Values from experiment

When NaCdPO4 (Pna21, Z = 4, diffraction) is measured, the conventional cell volume is 356 Å³.